compound; space group; case; theory; remark; result; lab value
HfWN2; P-6; -; PET-MAD-S 1.6 (machine-learned potential); -; "Hill shear modulus 158.3 GPa; modulus of elasticity (Hill average) 400.4 GPa; elastic stiffness constant C11 456.2 GPa; elastic stiffness constant C12 207.5 GPa; elastic stiffness constant C13 162.4 GPa; elastic stiffness constant C33 577.0 GPa"; -
ordered CsBr0.5Cl2.5; P21/m; -; r²SCAN; -; "computed minimum direct band gap 2.86 eV; computed electronic band gap Eg with SOC included 2.79 eV"; -
Dy2Se3; Pnma; -; HSE; 4f levels left out; computed minimum direct band gap 0.99 eV; -
Ti3AlC2(0001) (P63/mmc)/BaAl2O4(0001) (P6322) Schottky contact; -; -; r2SCAN+rVV10 with HSE06 band edges; this method failed a lab check: a barrier's change between two metals on one substrate; "Ec − EF at the interface 0.82 eV; EF − Ev at the interface 4.81 eV"; -
CuGa2Te4; I-42m; -; r2SCAN+rVV10; metallic, and in good metals electrons carry most of the heat; "bulk/shear modulus ratio 2.28; longitudinal acoustic velocity 3.24 km/s; S-wave velocity VS 1.70 km/s; average acoustic velocity 1.90 km/s; Debye temperature 185 K; minimum lattice thermal conductivity 0.39 W/(m·K)"; -
rock salt sodium bromide; -; uniaxial strain ε = -1% along [110]; rSCAN; -; computed band gap Eg 4.83 eV; unstrained NaBr (Fm-3m): band gap 7.1 eV
Mg2VO3; Immm; neutral missing oxygen atom (Va_O), 2d site (0.5, 0, 0.5), under O-rich conditions; r2SCAN+U; -; energy of formation 6.68 eV; -
In(101)/1L-MoTe2; -; -; r2SCAN+rVV10 with HSE06 band edges; this method failed a lab check: a barrier's change between two contacts, against spectra; "Ec − EF at the interface 0.373 eV; EF − Ev at the interface 1.00 eV"; -
K3Cu3Sb2; R-3m; -; DFT-LDA; -; wavenumber of the lowest-lying optical phonon at the Brillouin zone centre (negative if imaginary) -30.98 1/cm; -
H4SnP2F2; C2/m; -3% biaxial strain parallel to (001); HSE06+D3(BJ); -; "computed direct gap Eg,dir 2.605 eV; elastic strain energy 5.923 meV per atom; mean in-plane stress σ∥ (positive = tensile) -2.351 GPa"; -
AlSb(001) covered by NiSb; -; -; r2SCAN with HSE06 band edges; "this method failed a lab check: a barrier's change between two contacts on one III–V crystal; this method failed a lab check: a barrier's change between two nitrides or other such compounds on Si or Ge"; "Ec − EF at the interface 1.10 eV; EF − Ev at the interface 0.47 eV"; -
Ga40O60 glass (at.%); -; sulfur substituting for gallium (S_Ga); HSE; "this method missed its lab check; a learned potential made the glass; often inside a band"; standard deviation of the vertical +2 → +3 trap level above the valence band edge, taken over sites 0.30 eV; -
C6H16N2O7P2Zn; P-1; -; r2SCAN+rVV10; -; "ΔE_hull 131 meV per atom; cohesive energy 4.36 eV per atom; mass density 2.10 g cm⁻³"; -
Pd13Zn3; I4/mmm; -; r²SCAN; -; V/N 14.6 A^3/atom; -
NaAu(IO3)4; P1; electrons; HSE06 + SOC; -; "Seebeck coefficient at 300 K and a carrier concentration of 1e+18 cm⁻³ -712 μV K⁻¹; Seebeck coefficient at 300 K and a carrier concentration of 1e+19 cm⁻³ -514 μV K⁻¹; Seebeck coefficient at 300 K and a carrier concentration of 1e+20 cm⁻³ -316 μV K⁻¹; Seebeck coefficient at 300 K and a carrier concentration of 1e+21 cm⁻³ -124 μV K⁻¹"; -
TiIr5Ga4; P4/mmm; -; r²SCAN; -; "average net Bader charge per Ti atom 1.60 e; average net Bader charge per Ir atom -0.99 e; average net Bader charge per Ga atom 0.84 e"; -
ordered Bi2Se1.5S1.5; Pmc21; -; r2SCAN + SOC; The undoped crystal's own electrons and holes change the coefficient by 10 μV/K or more up to 10¹⁹ per cm³ at 900 K, and the second set's often at heavier doping and lower temperature too. Those values hang on the gap, and on giving electrons and holes the same relaxation time. r2SCAN usually makes a gap too narrow. HSE06 gives these bands a gap of 1.11 eV; "number density of carriers of each sign without doping at 600 K 2.2e+16 cm^-3; number density of carriers of each sign without doping at 900 K 8.4e+17 cm^-3"; -
ordered Mg0.5Hg0.5Se; P-4m2; -; r2SCAN+rVV10; -; "mass density 5.79 g cm⁻³; ΔE vs. competing phases 37 meV per atom; cohesive energy 2.82 eV per atom"; -
FePd2Ni5; I4/mmm; (100) surface, 5.5 Å film; HSE12s; doubtful: it includes the strain energy of another functional's geometry; surface energy 0.92 J m-2; -
lanthanum oxyselenide; I4/mmm; -; r²SCAN; -; "ΔE_hull 0.0 meV per atom; cohesive energy 6.61 eV per atom; mass density 6.24 g cm⁻³"; -
KEuPSe4; P21/m; -; rev-vdW-DF2; -; formation energy per atom -0.98 eV per atom; -
ordered MgTe0.25Se0.75; R3m; absolute temperature 300 K; r2SCAN+rVV10; -; "lattice thermal conductivity κL of an individual 100 nm crystallite along the a axis 7.7 W/(m·K); b-axis lattice thermal conductivity of a single 100 nm grain 7.7 W/(m·K); grain-interior phonon thermal conductivity parallel to c at 100 nm grain size 3.6 W/(m·K)"; -
La6Au3N2; I4/mmm; -; r²SCAN; -; "average net Bader charge per La atom 1.51 e; average net Bader charge per Au atom -1.84 e; average net Bader charge per N atom -1.76 e"; -
Ag2GeTe3; Cmc21; -; r2SCAN + SOC; The undoped crystal's own electrons and holes change the coefficient by 10 μV/K or more up to 10¹⁸ per cm³ at 300 K, up to 10¹⁹ at 600 K and up to 10²⁰ at 900 K, and the second set's often at heavier doping and lower temperature too. Those values, of which some even have their sign reversed, hang on the gap, and on giving electrons and holes the same relaxation time. r2SCAN usually makes a gap too narrow. HSE06 gives these bands a gap of 0.44 eV; "intrinsic conductivity normalised by the relaxation time τ at 300 K 0.069 ×10¹⁸ per Ω m s; intrinsic conductivity normalised by the relaxation time τ at 600 K 0.59 ×10¹⁸ per Ω m s; intrinsic conductivity normalised by the relaxation time τ at 900 K 1.9 ×10¹⁸ per Ω m s"; -